## C2H10F10N2Np2 (C2/c), (100) surface, ending in F over 2 F, from the bulk band edges
r²SCAN+rVV10 results
E_vac − E_CBM: 5.31 eV

## Li6S2Se(101) (I4/mmm, No. 139), slab thickness = 11.9 Å
PBEsol results
E_vac − E_CBM: 1.73 eV

## MgCd2HgTe4(11-20) (P3m1, No. 156), slab thickness = 4.6 Å
PBEsol results
E_vac − E_CBM: 3.35 eV

## Cs2PdSb2(010) (Cmcm, No. 63), slab thickness = 22.6 Å
r²SCAN results
E_vac − E_CBM: 1.39 eV

## Sr7Zr(BO3)6 (R-3), (11-20) surface, ending in O over half a plane of Sr and Sr, from the bulk band edges
HSE06 results
E_vac − E_CBM: -0.65 eV

## Sc3MoO6 (R-3), (10-11) surface, ending in half a plane of Mo over O, from the bulk band edges
r²SCAN+U results
E_vac − E_CBM: 1.97 eV

## Mo2S2SeTe (Cm, No. 8), two-dimensional (2D) nanosheet, 1 layer thick
LDA results
remark: doubtful
E_vac − E_CBM: 4.33 eV

## Bi2MgS4 (C2/m), (31-2) surface, ending in S over Bi, from the bulk band edges
r²SCAN results
E_vac − E_CBM: 3.38 eV

## CsCoCl3·2H2O(100) (Pcca, No. 54), outermost layer CsCl, subsurface H, from the bulk band edges
r²SCAN+U results
E_vac − E_CBM: 2.53 eV

## CsDyCdTe3(010) (Cmcm, No. 63), outermost layer half a layer of Cs, subsurface 2 Te, from the bulk band edges
r²SCAN+rVV10 results
remark: 4f levels left out
E_vac − E_CBM: 1.02 eV

## beta-SrCN2 (R-3m), (10-10) surface, 3.4 Å film
HISS results
E_vac − E_CBM: 2.28 eV

## Ag2MgSnSe4(112) (I-4, No. 82), outermost layer Se (out of 4 Se), subsurface Ag2MgSn, from the bulk band edges
r²SCAN+rVV10 results
E_vac − E_CBM: 5.89 eV

## BaCdSbF(100) (P4/nmm, No. 129), outermost layer BaCdSbF, subsurface BaCdSbF, from the bulk band edges
HSE06 results
E_vac − E_CBM: 2.68 eV

## Ba5Bi3(0001) (P63/mcm, No. 193), outermost layer half a layer of Ba, subsurface Ba3Bi3, from the bulk band edges
HSE06 results
E_vac − E_CBM: 1.96 eV

## SrHfO3(110) (Cmcm, No. 63), outermost layer 2 O, subsurface O, from the bulk band edges
HSE06 results
E_vac − E_CBM: 1.51 eV

## Mg6Bi2PN (Fm-3m), (100) surface, ending in half a plane of Bi over Mg, from the bulk band edges
r²SCAN results
E_vac − E_CBM: 3.43 eV

## La6TiGe2S14(10-10) (P3, No. 143), outermost layer S, subsurface S and La, from the bulk band edges
r²SCAN results
E_vac − E_CBM: 3.60 eV

## Ag3In(PO4)2 (C2/m), (110) surface, ending in AgO (out of AgPO) over P (out of AgPO) and 2 O, from the bulk band edges
HSE06 results
E_vac − E_CBM: 4.44 eV

## Cs2MoOBr5 (I4mm), (100) surface, 3.7 Å film
LDA results
E_vac − E_CBM: 4.68 eV

## hexagonal Li2O2(0001), outermost layer half a layer of Li, subsurface O, from the bulk band edges
HSE06 results
E_vac − E_CBM: -0.37 eV

## LiNbF6(01-12) (R-3, No. 148), outermost layer F, subsurface 2 F, from the bulk band edges
HSE06 results
E_vac − E_CBM: 4.42 eV

## Nb2Ru3Ge2 (R3m), (10-11) surface, ending in half a plane of Ge over Nb, from the bulk band edges
r²SCAN results
E_vac − E_CBM: 3.66 eV

## CaWO4 (I41/a), (101) surface, ending in CaO over O, from the bulk band edges
HSE06 results
E_vac − E_CBM: 1.47 eV

## CuSb6O8(SO4)2(001) (P-1, No. 2), outermost layer O, subsurface O and S, from the bulk band edges
r²SCAN+rVV10 results
E_vac − E_CBM: 5.79 eV

## NaGaH3BP2O10(10-1) (C2/c, No. 15), outermost layer half a layer of O, subsurface P, HO, O, half a layer of O and O, from the bulk band edges
r²SCAN results
E_vac − E_CBM: 4.29 eV

## ZrSe2 (P63mc), sheet, 2 layers
r²SCAN+rVV10 results
remark: doubtful
E_vac − E_CBM: 5.23 eV
experiment: ZrSe2 (P-3m1): surface electron affinity 5.02 eV ((001) face, photoemission threshold minus known band gap)

## EuCrO4 (I41/amd), (110) surface, 10.3 Å film
HISS results
E_vac − E_CBM: 5.56 eV

## AgAlTeSe(101) (I212121, No. 24), outermost layer Ag, subsurface Se, from the bulk band edges
HSE06 results
E_vac − E_CBM: 3.87 eV

## KLi2BO3(011) (Pnma, No. 62), outermost layer K, subsurface Li and O, from the bulk band edges
HSE06 results
E_vac − E_CBM: -2.34 eV

## double perovskite Ba2YBiO6(100), outermost layer Ba2O2, subsurface YBiO4, from the bulk band edges
HSE06 results
E_vac − E_CBM: 1.51 eV

## Sr3Fe2O5(110) (Cmmm, No. 65), outermost layer half a layer of Sr, subsurface O, Sr and O, from the bulk band edges
r²SCAN+U results
E_vac − E_CBM: 1.45 eV

## Ba3Cr2S6(11-20) (R-3c, No. 167), outermost layer 2 Ba, subsurface 2 S, from the bulk band edges
HSE06 results
E_vac − E_CBM: 1.77 eV